1. B1 aluminum nitride, aluminum-site nickel: r2SCAN with HSE06 band edges spectral width of the emission at T = 300 K (e⁻ capture, initial q = 0) 0.65 eV
2. BaCaVO(PO4)2 in P21/c: r2SCAN+U mean atoms-in-molecules (AIM) basin volume for Ba 24.4 Å³, mean atoms-in-molecules (AIM) basin volume for Ca 11.7 Å³, mean atoms-in-molecules (AIM) basin volume for V 7.4 Å³, mean atoms-in-molecules (AIM) basin volume for P 2.8 Å³, mean atoms-in-molecules (AIM) basin volume for O 14.9 Å³
3. Ag (001)/β-gallia-structured Ga₂O₃ (010): r2SCAN+rVV10 interlayer distance at the interface 2.07 Å
4. orthorhombic Co1 Fe1 Ni1 in Amm2, No. 38, fixed FePtNi cell: DFT (PBEsol) net magnetization 1.7 μ_B/atom; vs observed: unstrained Fe0.3333Co0.3333Ni0.3333 (alloy, Fm-3m): saturation moment per atom = 1.7 μB (5 K, SQUID magnetometry)
5. triclinic lanthanum disilicate in P1, No. 1, silicon-site aluminum, 1a site at x = 0.58, y = 0.44, z = 0.36, growth conditions giving the lowest defect formation energy: r2SCAN with HSE06 band edges E_form (EF at midgap) -0.26 eV
6. cubic Rh7 Ti1 in Fm-3m, No. 225, (110)-plane biaxial strain: -2%: r2SCAN+SOC (remark: doubtful: the k-mesh, or the interpolation on it, may be too coarse) N(E) within ~0.2 eV of EF 0.822 states/eV per atom
7. tetragonal Ag1 Cu1 Si1 Te4 Zn1 in I-4, No. 82, copper vacancy: HSE06 hybrid DFT charge-state transition level (-1/0) referenced to the VBM 0.04 eV, charge-state transition level (-1/0) under the CBM 0.94 eV
8. trigonal Bi2 Cl9 Rb3 in P321, No. 150: HSE06 hybrid DFT calculated direct band gap 3.94 eV, calculated E_gap with SO coupling 2.78 eV, calculated min. direct gap (incl. SOC) 2.95 eV
9. orthorhombic Fe1 Li1 Mg1 O3 in Imm2, No. 44: r2SCAN meta-GGA volume 9 A^3/atom
10. Y4AuTe in Pnma: r2SCAN meta-GGA net spin magnetic moment including spin–orbit interaction 0.99 μB per formula unit
11. orthorhombic O12 Ra1 Sr3 Zr4 in Amm2, No. 38: r2SCAN meta-GGA Zr 4d electron count per atom (filled states) 1.8, Zr 4d-band center vs. VBM (occupied states) -2.64 eV, O 2p electron count per atom (filled states) 5.1, O 2p-band center vs. VBM (occupied states) -1.57 eV
12. rhombohedral Pd2 Sn1 Sr1 in R-3m, No. 166: r2SCAN meta-GGA mean atoms-in-molecules (AIM) basin volume for Sr 20.4 Å³, mean atoms-in-molecules (AIM) basin volume for Pd 24.8 Å³, mean atoms-in-molecules (AIM) basin volume for Sn 26.1 Å³
13. monoclinic ordered Si₀.₅Ge₀.₅(0 1 0) in Cm, No. 8, H-passivated thin film, t = 5.9 Å: DFT-LDA E_vac − E_CBM 3.3 eV
14. N in Immm, at 3 GPa: HSE06+BSE lowest direct exciton binding energy 5.149 eV, energy of the first bright exciton 7.451 eV, n(589 nm) with excitonic effects 1.518; vs observed: N2 (solid) at ambient pressure: refractive index = 1.22 (4 K)
15. orthorhombic Ba2 Cr3 O7 Y1 in Pmmm, No. 47, at a temperature of 600 K: r2SCAN+U percentage ratio of third-order to harmonic forces under classical thermal sampling 22, 100 × τ_4ph⁻¹/τ_total⁻¹ for heat-carrying modes 10, percent of lattice heat conduction due to interband phonon tunneling 17
16. Sb3O4F in P2/c: r2SCAN meta-GGA (remark: has imaginary modes; without LO-TO splitting) top zone-centre optical mode 762 cm⁻¹